CrNb2Se4 (P-3m1, trigonal) | r²SCAN+rVV10 | magnetic moment 0.00 μB/atom
La4AlN3 (I4mm, tetragonal) | r2SCAN | magnetic moment 0.00 μB/atom
MnFe4Pd15 (P4/mmm, tetragonal) | r2SCAN | magnetic moment 1.13 μB/atom
AgBSeS (Cc, monoclinic) | r2SCAN | magnetic moment 0.00 μB/atom
BeV3N4 (P63mc, hexagonal) | r2SCAN (remark: the magnetic order is undecided) | magnetic moment 0.09 μB/atom
Ca2HfRuO6 (P21/c, monoclinic) | r2SCAN | magnetic moment 0.20 μB/atom
MgB3N (Immm, orthorhombic) | r2SCAN | magnetic moment 0.00 μB/atom
half-Heusler ScPtSb (F-43m, cubic) | r2SCAN | magnetic moment 0.00 μB/atom
Ba2Mg4BiSb3 (P-3m1, trigonal) | r2SCAN | magnetic moment 0.00 μB/atom
Fe2IrPt9 (P4/mmm, tetragonal) | r2SCAN | magnetic moment 0.00 μB/atom
Fe3Al (Fm-3m, cubic), -1.2% uniaxial strain along [111] | HISS (remark: doubtful: the cells may be in different spin or electronic states, so their differences needn't come from the stated change) | magnetic moment 2.10 μB/atom [measured: unstrained Fe3Al (Fm-3m): saturation moment per atom = 1.3 μB]
K3Ce3TiSe8 (R-3m) | r²SCAN+rVV10 | magnetic moment 0.20 μB/atom
CsScBr4 (Pnma) | HSE06 | magnetic moment 0.00 μB/atom
Co2FeSi (Fm-3m, cubic) | WC | magnetic moment 1.31 μB/atom [measured: saturation moment per atom = 1.492 μB (L2_1 Heusler, 5 K, SQUID magnetometry)]
Mg5Ni2O8 (Immm, orthorhombic) | r²SCAN+U | magnetic moment 0.00 μB/atom
CaRh2O6 (P-31m, trigonal) | HSE06 | magnetic moment 0.44 μB/atom
Mn2RhCu (Pmm2, orthorhombic) | r2SCAN | magnetic moment 0.01 μB/atom
SiO2 (R-3m, rhombohedral) | r²SCAN+U+rVV10 | magnetic moment 0.00 μB/atom
ScGa15S16 (P3m1, trigonal) | HSE06+D3 | magnetic moment 0.00 μB/atom
Ti2TaVO8 (Imm2, orthorhombic) | HSE06 | magnetic moment 0.17 μB/atom
TiMnFe4 (F-43m, cubic), +3.38% shear strain between [001] and [110] | AM05 | magnetic moment 1.60 μB/atom
Cs2KMgInSn3 (P212121) | r2SCAN | magnetic moment 0.00 μB/atom
WOs (P-6m2, hexagonal) | r2SCAN | magnetic moment 0.00 μB/atom
pyrochlore Y2V2O7, +0.75% biaxial strain in the (111) plane | r2SCAN | magnetic moment 0.18 μB/atom